DFT results

Compound  Space group  Theory  Bulk modulus [GPa]  experiment
Sr₅N₂Se₂  No. 12  r²SCAN+rVV10  49  -
YFe₂SiP  No. 107  PBEsol  168  -
YB6  Pm-3m  r2SCAN  180  bulk modulus 165.9 GPa (cubic CaB6-type, 300 K, synchrotron X-ray diffraction in diamond anvil cell)
HoMnSi  Pnma  r2SCAN  87  -
Sr₄NTe₂  No. 139  r²SCAN+rVV10  39  -
orthorhombic potassium fluoroborate  -  r2SCAN  24  -
La₆Sb₃P₂Te  No. 12  r²SCAN+rVV10  64  -
CrCoRuAl  No. 216  r2SCAN  200  -
La₂PdPtSn₄  No. 6  r2SCAN  83  -
orthorhombic perovskite scandium aluminate  -  revPBE  194  bulk modulus 218 GPa (orthorhombic perovskite, 298 K)
Mo₃Co₃Al₂  No. 155  MACE-MPA-0 (machine-learned potential)  210  -
Sc₆Sn₂O  No. 225  r2SCAN  85  -
WRu₂Zn  No. 225  AM05  292  -
calcium peroxide (CaO₂)  No. 33  r2SCAN  101  -
KCr(C₂O₄)₂·2H₂O  No. 12  r²SCAN+U  22  -
Y2Pd3AuSi4  P-4m2  r2SCAN  139  -
Lu₆RhN₄  No. 139  r2SCAN  149  -
In₆AlAs₆P  No. 160  SevenNet-l3i5 (machine-learned potential)  52  -
Sr₂BiAlSe₅  No. 36  r²SCAN+rVV10  45  -
Fe₃Al₂Si₄  No. 63  r2SCAN  191  -
ZrV4S8  P63/mmc  r2SCAN  68  -
Fe₂Al  No. 63  r2SCAN  145  -
rhombohedral samarium iron nitride  -  r2SCAN  154  -
CaRhIn  Pnma  r2SCAN  78  -
CaPdZn  Pnma  r2SCAN  72  -
BaMg  No. 51  PBEsol  18  -
NbPd₂Al  No. 123  PBEsol  195  -
Ti₄SnSiC₂  No. 187  r2SCAN  159  -
titanium beryllide (TiBe₁₂)  No. 139  PBEsol  129  bulk modulus 123 GPa
HoCoGe  No. 62  r2SCAN  86  -
V4W2Al3  P-1  r2SCAN  187  -
AgIn₅Te₈  No. 111  r²SCAN+rVV10  29  -